First-principles data

CuPdTa8 in P4/m, tetragonal, spin polarisation off / r2SCAN+rVV10 / V/N 17.1 A^3/atom
GaInO3 II / PBEsol / V/N 11.6 A^3/atom; vs experimental value: volume = 11.42 Å³/atom (diffraction)
Ti5Te4 in I4/m, tetragonal / r²SCAN / V/N 23.2 A^3/atom; vs experimental value: volume = 21.65 Å³/atom (diffraction)
SnLa2As4 in P-4m2, tetragonal / r2SCAN+rVV10 / V/N 26.1 A^3/atom